Q: What does SevenNet-0 (machine-learned potential) give for LaZnGa<sub>2</sub> in P4/mmm?
A: The energy of formation is -0.41 eV/atom.

Q: What does HSE06 give for Mn substituting for Zn (site 3 of 3) in 6H-ZnS in P63mc (1 in 18)?
A: The computed widest gap near the Fermi level is 3.155 eV, the computed gap between filled and empty levels is 3.155 eV, the net spin moment of the cell is 5 μB and the largest spin moment on one atom is 4.441 μB.
When undoped ZnS (6H, P63mc) is measured, the band gap is 3.84 eV.

Q: What does r2SCAN give for AcHg2Al2 in P4/nmm?
A: The field gradient Vzz (Ac) is 10.9 ×10²¹ V/m² and the field gradient's asymmetry (Ac) is 0.00.

Task: estimate the r2SCAN result for LuScSi in I4/mmm (-2% biaxial strain in the (001) plane).
Answer: strain normal to the (001) plane 0.780 %

Task: estimate the HSE06 result for the (H<sub>i</sub> + N<sub>Te</sub>) complex in ZnTe in F-43m (remark: the host may rearrange around N_Te–H_i(-2)).
Answer: net spin moment (charge -2) 0 μB

Q: What does r2SCAN+rVV10 give for CrSbS<sub>3</sub> in P2<sub>1</sub>/m?
A: The Curie temperature is 161 K, the mean field temperature is 341 K, the Curie Weiss temperature is 341 K and the magnon bandwidth is 85 meV.

Q: What does r2SCAN+rVV10 give for YNi<sub>4</sub>PSe<sub>4</sub> in P3 (remark: the magnetic order is undecided)?
A: The net moment is 0.08 μB/atom.

Task: estimate the r2SCAN result for Heusler ThAu<sub>2</sub>In.
Answer: colour CIELAB (L*) 76, colour CIELAB (a*) 12, colour CIELAB (b*) 13 and colour CIELAB (C*) 18

Task: estimate the r2SCAN+rVV10 result for RbKAuSb in Ama2.
Answer: energy of formation -0.57 eV/atom

Q: What does r2SCAN give for CaNi<sub>3</sub>AgB in P6/mmm?
A: The elastic constant (C11) is 208 GPa, the elastic constant (C12) is 87.2 GPa, the elastic constant (C13) is 73.0 GPa, the elastic constant (C33) is 253 GPa and the elastic constant (C44) is 43.0 GPa.

Task: estimate the r2SCAN result for Ra<sub>2</sub>InSbO<sub>6</sub> in Fm-3m.
Answer: energy above hull 0.0 meV/atom, cohesive energy 4.81 eV/atom, density 8.82 g/cm³ and formation energy with spin-orbit coupling -2.312 eV/atom

Task: estimate the r2SCAN result for CsTa₂(P₃O₁₀)(PO₄)₂ in P-1.
Answer: field gradient Vzz (Cs) 9.51 ×10²¹ V/m², field gradient's asymmetry (Cs) 0.41, quadrupole coupling size (Cs) 0.788 MHz and highest NQR line (Cs) 0.166 MHz

Task: estimate the r2SCAN result for Pt<sub>7</sub>Ge<sub>2</sub>Si<sub>2</sub> in P3m1 (on the lattice of Ir7Ge2Si2).
Answer: density of states within about 0.4 eV of the Fermi level 0.311 states/eV per atom

Task: estimate the r2SCAN+rVV10 result for C4H14GaN in Pnma.
Answer: mean electron mass 0.93 m_e

Q: What does r2SCAN+rVV10 with HSE06 band edges give for zirconia(11-1) [P2<sub>1</sub>/c] covered by Ag<sub>2</sub>SiS<sub>3</sub>(001) [P2<sub>1</sub>/c]?
A: The valence offset (film less substrate) is 2.28 eV and the conduction offset (film less substrate) is -0.417 eV.

Q: What does r2SCAN give for ordered Mg<sub>0.5</sub>Zn<sub>0.5</sub>O in P-4m2?
A: The bulk modulus is 137 GPa.

Task: estimate the PBEsol result for LiHSe in Cc (+0.8% uniaxial strain along [001]).
Answer: volume 17.6 Å³/atom

Q: What does HSE06 give for GaRuSbO<sub>6</sub> in P4<sub>2</sub>nm?
A: The computed least direct gap is 2.44 eV.

Task: estimate the r2SCAN and HSE06 result for Na<sub>2</sub>AgF<sub>4</sub> in P2<sub>1</sub>/c.
Answer: highest polar longitudinal frequency 496 cm-1

Q: What does r2SCAN give for HfZnGa2 in P42/mmc?
A: The density is 9.85 g/cm³, the energy above competing phases is -6 meV/atom, the cohesive energy is 3.80 eV/atom and the states at Fermi level is 0.23 per eV per atom.

Task: estimate the r2SCAN result for Ba<sub>2</sub>Pb<sub>2</sub>Cu<sub>2</sub>TaO<sub>8</sub>Cl in P4/mmm.
Answer: sizes of spin moments (with spin-orbit coupling, Cu) 0.53 μB

Q: What does r2SCAN give for La2Pt6AlB in I4mm?
A: The electrons per atom (filled shells, La 5d) is 2.0, the band centre from the Fermi level (filled shells, La 5d) is -3.56 eV, the electrons per atom (filled shells, La 4f) is 0.2, the band centre from the Fermi level (filled shells, La 4f) is -2.56 eV, the electrons per atom (filled shells, Pt 5d) is 9.0 and the band centre from the Fermi level (filled shells, Pt 5d) is -3.59 eV.

Q: What does r2SCAN give for Zr<sub>2</sub>Ni<sub>6</sub>Cu in C2/m?
A: The volume is 12.8 Å³/atom.

Task: estimate the r2SCAN result for monoclinic Cu<sub>2</sub>GeS<sub>3</sub> (-0.8% uniaxial strain along [001]).
Answer: lowest optical phonon at the zone centre (negative if imaginary) 66.69 cm⁻¹

Task: estimate the r2SCAN+rVV10 result for 237Np Mössbauer spectroscopy of Rb<sub>3</sub>PaNp<sub>2</sub>Te<sub>6</sub> in C2/m.
Answer: isomer shift against NpAl2 (Np) 26 mm/s

Q: What does r2SCAN+U give for CrSbO<sub>4</sub> in Cmmm (at 300 K)?
A: The frequency below which heat is carried in 100 nm grains (50%) is 159 cm-1 and the frequency below which heat is carried in 100 nm grains (90%) is 325 cm-1.

Q: What does SCAN give for Au<sub>2</sub>CuSb in P4/mmm?
A: The computed band gap is 0.00 eV.

Task: estimate the r2SCAN+D3(BJ) result for CS2 in Cmce (at 3 GPa) (remark: without LO-TO splitting).
Answer: top optical phonon 1578 cm-1
Measurements on CS2 (Cmce) at ambient pressure find a highest zone-centre phonon of 1530 cm⁻¹ (ATR infrared).

Q: What does r2SCAN + spin-orbit coupling give for p-type carriers in ordered HgTe<sub>0.8</sub>Se<sub>0.2</sub> in R3m (remark: The undoped crystal's own electrons and holes change the coefficient by 10 μV/K or more up to 10¹⁹ per cm³ at 300 K, up to 10²⁰ at 600 K and up to 10²⁰ at 900 K, and the second set's often at heavier doping and lower temperature too. Those values, of which some even have their sign reversed, hang on the overlap, and on giving electrons and holes the same relaxation time. r2SCAN can close a real gap. HSE06 gives these bands no gap)?
A: The Seebeck coefficient at 600 K (doping 1e+18 per cm³) is -19 μV/K, the Seebeck coefficient at 600 K (doping 1e+19 per cm³) is 18 μV/K, the Seebeck coefficient at 600 K (doping 1e+20 per cm³) is 125 μV/K and the Seebeck coefficient at 600 K (doping 1e+21 per cm³) is 49 μV/K.

Q: What does r2SCAN+rVV10 give for C8H6Cl2O2 in P-1?
A: The energy above hull is 268 meV/atom, the cohesive energy is 4.94 eV/atom and the density is 1.74 g/cm³.

Task: estimate the r2SCAN with HSE06 band edges result for S<sub>N</sub> in Sr<sub>2</sub>CrN<sub>3</sub> in P-1 (site 2i at 0.13 0.35 0.74, in the growth that favours it most).
Answer: formation energy with Fermi level in mid gap 2.16 eV

Task: estimate the r2SCANh result for ordered Be<sub>2</sub>GaGe<sub>1.5</sub>Si<sub>0.5</sub>N<sub>5</sub> in P2.
Answer: energy of formation -0.84 eV/atom